{"compound": "monoclinic RbLi2Ga2(BO3)3", "space_group": "#13", "method": "r2SCAN meta-GGA", "isochoric heat capacity (50 K) [J/(mol K)]": 54, "isochoric heat capacity (100 K) [J/(mol K)]": 116, "isochoric heat capacity (200 K) [J/(mol K)]": 207, "isochoric heat capacity (298 K) [J/(mol K)]": 269, "isochoric heat capacity (600 K) [J/(mol K)]": 360, "isochoric heat capacity (1000 K) [J/(mol K)]": 398}
{"compound": "triclinic Fe(C4H4N8)(SCN)2·2H2O", "space_group": "#2", "method": "r²SCAN+rVV10", "vibrational entropy (50 K) [J/(mol K)]": 32, "vibrational entropy (100 K) [J/(mol K)]": 99, "vibrational entropy (200 K) [J/(mol K)]": 229, "vibrational entropy (298 K) [J/(mol K)]": 345, "vibrational entropy (600 K) [J/(mol K)]": 641, "vibrational entropy (1000 K) [J/(mol K)]": 922}
{"compound": "cubic NaTl4Np3O12", "space_group": "#229", "method": "r2SCAN meta-GGA", "energy above hull [meV/atom]": 16, "cohesive energy [eV/atom]": 5.10, "states at Fermi level [per eV per atom]": 0.72, "unenhanced Sommerfeld coefficient [mJ/(mol K²)]": 33.8, "density [g/cm³]": 8.98, "formation energy with spin-orbit coupling [eV/atom]": -2.275}
{"compound": "ScZrN2", "space_group": "P4/mmm", "method": "r²SCAN, harmonic", "ratio of the lowest phonon gap's upper edge to its lower (1 if there is no gap) by r2SCAN": 1.13, "zero-point energy by r2SCAN [meV per atom]": 67.7, "vibrational entropy at 298 K by r2SCAN [J/(mol K)]": 65.6}
{"compound": "MnNiP4", "space_group": "P2/m", "method": "PBEsol+DMFT", "electronic heat capacity coefficient γ [mJ/(mol K²)]": 4.128}
{"compound": "rhombohedral LaGaO3", "space_group": "#167", "observed": "volume 11.91 Å³/atom (diffraction); LaGaO3 (Pnma): bulk modulus 172 GPa (isothermal equation of state from diffraction to 2.2 GPa); LaGaO3 (perovskite, Pnma): density 7.208 g/cm³ (from unit-cell volume)", "method": "r2SCAN meta-GGA", "volume at 300 K [Å³/atom]": 11.94, "density at 300 K [g/cm³]": 7.14, "static bulk modulus [GPa]": 187, "bulk modulus at 0 K [GPa]": 182, "bulk modulus at 300 K [GPa]": 178, "heat capacity at constant pressure at 300 K [J/(mol K)]": 103.0}
{"compound": "cubic Bi2Pd", "space_group": "#225", "system": "(1 1 0) face, 7.2 Å thick film", "method": "PBEsol+DMFT", "electronic heat capacity coefficient γ [mJ/(mol K²)]": 3.783}
{"compound": "tetragonal Mg2Zr2PdAuIn2", "space_group": "#115", "method": "PBEsol+DMFT", "electronic heat capacity coefficient γ [mJ/(mol K²)]": 7.792}